Simulation summary

## Sc6RhP2 (P-62m)
PBEsol+SOC results
density of states within about 0.2 eV of the Fermi level: 1.364 states/eV per atom

## trigonal barium disilicide (P-3m1, No. 164)
HSE03 results
density of states within about 0.2 eV of the Fermi level: 0.219 states/eV per atom
mean Fermi velocity: 6.197 10⁵ m/s

## trigonal SnHfZrTe6 (P3m1, No. 156)
rev-vdW-DF2 results
density of states within about 0.2 eV of the Fermi level: 0.347 states/eV per atom
shear modulus (Hill average): 13.55 GPa
Young's modulus (Hill average): 34.86 GPa
elastic constant C11: 68.00 GPa
elastic constant C12: 23.07 GPa
elastic constant C13: 13.02 GPa

## monoclinic Co2CrSe4 (C2/m, No. 12)
r2SCAN results
density of states within about 0.2 eV of the Fermi level: 0.233 states/eV per atom
spin polarisation near the Fermi level: 90.80 %
largest spin moment on one atom: 3.294 μB

## 2H-vanadium disulfide
LDA results
density of states within about 0.2 eV of the Fermi level: 1.030 states/eV per atom
largest spin moment on one atom: 0.027 μB

## NbAuAl2 (P4/mmm), +1% biaxial strain in the (100) plane
r2SCAN results
density of states within about 0.2 eV of the Fermi level: 0.309 states/eV per atom
mean Fermi velocity: 5.132 10⁵ m/s
energy relative to the unstrained cell: 2.307 meV/atom
mean in-plane stress, positive in tension: 2.249 GPa

## TiCrAl6 (P4/mmm)
LDA+SOC results
density of states within about 0.2 eV of the Fermi level: 0.595 states/eV per atom
largest spin moment on one atom: 1.167 μB
largest orbital moment on one atom, in size: 0.011 μB

## L12 Mn3Ge (Pm-3m), +2.4% uniaxial strain along [001]
PBEsol results
density of states within about 0.2 eV of the Fermi level: 1.115 states/eV per atom
mean Fermi velocity: 1.897 10⁵ m/s
spin polarisation near the Fermi level: 59.64 %
largest spin moment on one atom: 1.716 μB
energy relative to the unstrained cell: 1.683 meV/atom
uniaxial stress, positive in tension: 2.218 GPa
experiment: unstrained Mn3Ge (Pm-3m): ordered moment 0.87 μB (powder, for Mn, saturation magnetisation per Mn)

## monoclinic AlCoSi (P2_1/m, No. 11)
HISS results
density of states within about 0.2 eV of the Fermi level: 0.361 states/eV per atom

## tetragonal Pt6ZrY (P4/mmm, No. 123)
r2SCAN results
density of states within about 0.2 eV of the Fermi level: 0.433 states/eV per atom

## tetragonal AlTiSe (P4/nmm, No. 129), keeping the ZrAlSe lattice
optPBE-vdW results
density of states within about 0.2 eV of the Fermi level: 0.761 states/eV per atom

## hexagonal V2ZrB6 (P6/mmm, No. 191), keeping the NbV2B6 lattice
WC results
density of states within about 0.2 eV of the Fermi level: 0.350 states/eV per atom

## tetragonal Au2CuAsTe4 (I-42m, No. 121)
rVV10 results
density of states within about 0.2 eV of the Fermi level: 0.504 states/eV per atom

## tetragonal InHf5 (P4/mmm, No. 123), keeping the Nb5In lattice
HSE06 results
density of states within about 0.2 eV of the Fermi level: 0.977 states/eV per atom

## monoclinic Pt2MoSe4STe (Cm, No. 8)
HLE17 results
density of states within about 0.2 eV of the Fermi level: 0.361 states/eV per atom

## cubic WNb6Si (Pm-3, No. 200)
PBEsol results
density of states within about 0.2 eV of the Fermi level: 0.695 states/eV per atom
shear modulus (Hill average): 82.77 GPa
Young's modulus (Hill average): 218.8 GPa
elastic constant C11: 345.1 GPa
elastic constant C12: 134.2 GPa
elastic constant C44: 70.35 GPa

## monoclinic AlNb8 (C2/m, No. 12)
TM results
density of states within about 0.2 eV of the Fermi level: 1.042 states/eV per atom

## tetragonal PtNbTa2 (P4/mmm, No. 123)
r2SCAN results
density of states within about 0.2 eV of the Fermi level: 0.856 states/eV per atom
mean Fermi velocity: 3.454 10⁵ m/s

## tetragonal Pd5Mn4 (I4/mmm, No. 139), keeping the Mn4Co5 lattice
r2SCAN results
density of states within about 0.2 eV of the Fermi level: 1.030 states/eV per atom

## tetragonal OsU2C2 (I4/mmm, No. 139), biaxially strained by +1.2% in the (001) plane
r2SCAN results
density of states within about 0.2 eV of the Fermi level: 0.817 states/eV per atom
largest spin moment on one atom: 0.900 μB

## tetragonal CoNb3 (P4/mmm, No. 123)
PBEsol results
density of states within about 0.2 eV of the Fermi level: 0.850 states/eV per atom
mean Fermi velocity: 3.927 10⁵ m/s
spin polarisation near the Fermi level: 13.85 %
largest spin moment on one atom: 0.955 μB

## monoclinic ReHf2S3Se3 (Cm, No. 8)
r2SCAN+D3(BJ) results
density of states within about 0.2 eV of the Fermi level: 0.170 states/eV per atom

## monoclinic Al2Nb (P2/m, No. 10)
LDA results
density of states within about 0.2 eV of the Fermi level: 0.498 states/eV per atom

## A15 V3Si (Pm-3n)
PBEsol+SOC results
density of states within about 0.2 eV of the Fermi level: 1.556 states/eV per atom

## monoclinic V2PdS6 (C2/m, No. 12)
LDA results
density of states within about 0.2 eV of the Fermi level: 0.680 states/eV per atom

## Pd3AgCu2 (P-3m1), +3.6% shear strain between [11-20] and [0001]
vdW-DF-cx results
density of states within about 0.2 eV of the Fermi level: 0.473 states/eV per atom

## BaPt4In6 (I-42m), (001) surface, 14.9 Å film
optB88-vdW results
density of states within about 0.2 eV of the Fermi level: 0.487 states/eV per atom

## cubic Ga2Mg6N (Fm-3m, No. 225)
rev-vdW-DF2 results
density of states within about 0.2 eV of the Fermi level: 0.438 states/eV per atom

## cubic CuIrScMg (F-43m, No. 216)
PBEsol results
density of states within about 0.2 eV of the Fermi level: 0.545 states/eV per atom
mean Fermi velocity: 4.968 10⁵ m/s
shear modulus (Hill average): 41.47 GPa
Young's modulus (Hill average): 112.1 GPa
elastic constant C11: 151.5 GPa
elastic constant C12: 112.8 GPa

## trigonal AlGa2As3 (P-3m1, No. 164), keeping the In2AlAs3 lattice
rSCAN results
density of states within about 0.2 eV of the Fermi level: 0.561 states/eV per atom

## tetragonal IrFe3 (P4/mmm, No. 123)
HSE06 results
density of states within about 0.2 eV of the Fermi level: 0.222 states/eV per atom
spin polarisation near the Fermi level: -19.89 %
largest spin moment on one atom: 3.162 μB

## AgIn (Pm-3m)
SCAN results
density of states within about 0.2 eV of the Fermi level: 0.378 states/eV per atom
mean Fermi velocity: 12.45 10⁵ m/s